Calculated properties

r²SCAN predicts that Th$_3$Co$_3$Sb$_4$ (I$\bar{4}$3d, #220) has a reflectance at 450 nm of 47 %, a reflectance at 550 nm of 44 %, a reflectance at 633 nm of 46 % and a reflectance at 650 nm of 47 %.

r2SCAN+rVV10 predicts that monoclinic CeI2Br2 (C2/c) has a calculated lowest direct energy gap with spin–orbit effects of 0.93 eV.

r2SCAN shifted to the HSE06 gap predicts that CaBi(BO$_3$)$_2$ (R$\bar{3}$, #148) has a long-wavelength limit of the optical refractive index n$_∞$ of 2.10, an optical dielectric constant of 4.43, a refractive index n (λ = 589 nm) of 2.53 and a double refraction at long wavelengths of 0.254.

r2SCAN+U gives CsCrP$_2$O$_7$ (P2$_1$/c, #14) (at a temperature of 300 K) a median MFP of heat-carrying phonons of 5.8 nm, a median velocity of the phonons responsible for heat conduction of 1.9 km s⁻¹ and a median lifetime of the phonons responsible for heat conduction of 4.9 ps.

HSE06 gives YMoN$_3$ (Pmc2$_1$, #26) a calculated minimum direct band gap of 2.674 eV.

r2SCAN, against HSE06's band edges predicts that the point defect Sn$_{\mathrm{S}}$ in B1 magnesium monosulfide has a donor transition level below the conduction band minimum of 1.56 eV, an acceptor level above the VBM of 2.75 eV, a peak emission energy E$_{em}$ of the defect of 1.66 eV and a classical energy barrier to non-radiative capture at the defect of 1.16 eV.

r2SCAN+rVV10 predicts that KGaTe2 (C2) has a density of 4.32 g/cm³, a formation energy with respect to competing phases of 13 meV per atom and a cohesive energy of 3.07 eV per atom.

PBEsol0 gives PbHg2ZnS4 (R3m) a calculated VBM–CBM gap of 1.91 eV.

r²SCAN predicts that SrIrO$_3$ (Cmcm, #63) has a V/N of 12.3 Å3/atom.

r²SCAN gives CuRhO$_2$ (P6$_3$/mmc, #194) (at a temperature of 600 K) a frequency at which the normalised accumulated lattice thermal conductivity for 100 nm crystallites reaches 50% of 156 cm⁻¹ and a frequency at which the normalised accumulated lattice thermal conductivity for 100 nm crystallites reaches 90% of 259 cm⁻¹.

PET-OMAD-S+D3(BJ) (machine-learned potential) predicts that MgHg$_6$Se$_5$Te$_2$ (R3m, #160) (-2.4% (0001) biaxial strain, out-of-plane dimension fixed) has a ΔE vs. the undeformed cell of 12.42 meV per atom and an average in-plane stress (tensile positive) of -3.011 GPa.

r²SCAN predicts that Y$_4$NiIn (F$\bar{4}$3m, #216) has a DOS at the Fermi level of 0.99 per eV per atom.

r2SCAN+rVV10 with HSE06 band edges predicts that the point defect Sb$_{\mathrm{Se}}$ in orthorhombic diantimony triselenide (4c position, (x, y, z) = (0.11, 0.25, 0.96), growth chemical potentials minimizing the defect's E$_{form}$) (remark: The perfect crystal gains by a distortion that a defect or a carrier set off in another calculation, so it is probably unstable at 0 K, and these numbers are for the undistorted form) has an energy of formation for net charge +1 with the electron chemical potential at the VBM of 0.86 eV, an energy of formation for net charge 0 with the electron chemical potential at the VBM of 1.40 eV and an energy of formation for net charge -1 with the electron chemical potential at the VBM of 1.70 eV.

r2SCAN with HSE06 band edges predicts that the point defect O$_{\mathrm{N}}$ in Ca$_5$Si$_2$N$_6$ (C2/m, #12) (lattice site 8j, frac. coords. 0.24 0.15 0.86, grown under conditions where the defect forms most readily) has an energy of formation for net charge +1 with the electron chemical potential at the VBM of -1.26 eV and an energy of formation for net charge -1 with the electron chemical potential at the VBM of 5.82 eV.

r2SCAN+U predicts that Ba$_2$FeHfO$_6$ (Fm$\bar{3}$m, #225) has a formation energy from the elements of -2.92 eV per atom.

r²SCAN predicts that TiTaO$_4$ (Cmmm, #65) has a formation energy from the elements of -3.15 eV per atom.

r2SCAN+rVV10 with HSE06 band edges predicts that the point defect Hf$_{\mathrm{Bi}}$ in BiSbTe$_3$ (P2/m, #10) (in the growth limit that most favours this defect) (remark: further charges may be stable) has a midgap formation energy of 0.56 eV.

r²SCAN predicts that CrB-type ScSi (Cmcm) has a plasma energy ħω_p of 4.0 eV, a r.m.s. band velocity at the Fermi level of 0.48 ×10⁶ m/s, a N(E$_F$) for both spins of 0.49 per eV per atom, an electron–phonon coupling constant λ of 0.24, an electron–phonon transport coupling constant λ$_{tr}$ of 0.27 and an energy below which phonons contribute 50% of the transport coupling constant λ$_{tr}$ of 27 meV.

r²SCAN gives CaAuSi (P$\bar{6}$m2, #187) a CIE L* of 75, a CIE 1976 a* coordinate of 2, a colour coordinate b* of -4 and a C* (CIELAB color) of 5.

r²SCAN gives a (001)-oriented surface of Pt$_2$CuH$_2$ (I4/mmm, #139) (remark: on (001), nearest to Pt) a H$_2$ dissociation barrier starting from the gas-phase molecule at the r2SCAN level of 0.066 eV, an energy of the H$_2$ dissociation transition state with the r2SCAN functional of 0.07 eV and an E$_{ads}$(dissociated H$_2$, adjacent fragments, r2SCAN) of -1.04 eV.

PET-OMat-S (machine-learned potential) gives Sc4Au3In (R-3m) (at 4.5 GPa) a lowest zone-center optical phonon frequency (negative if imaginary) of 30.78 cm⁻¹.

r²SCAN gives Ta$_2$Se (P4/nmm, #129) a plasma energy ħω_p of 2.7 eV, a r.m.s. band velocity at the Fermi level of 0.27 ×10⁶ m/s, a N(E$_F$) for both spins of 0.78 per eV per atom, an electron–phonon coupling constant λ of 1.12, an electron–phonon transport coupling constant λ$_{tr}$ of 1.03 and an energy below which phonons contribute 50% of the transport coupling constant λ$_{tr}$ of 12 meV. As measured, it has an electron–phonon coupling constant of 0.61 (layered tetragonal, tP6, ceramic, by McMillan's formula, heat capacity with McMillan equation).

r²SCAN predicts that SrPt2SbAs (P4/nmm) has a V/N of 21.7 Å3/atom.

PET-MAD-S 1.6+D3(BJ) (machine-learned potential) gives GaAlSb$_2$ (Pmc2$_1$, #26) a lowest zone-center optical phonon frequency (negative if imaginary) of 42.31 cm⁻¹, a κ$_l$,avg (300 K) of 38.13 W/mK and a κ$_l$,avg (300 K, no isotope scattering) of 38.86 W/mK.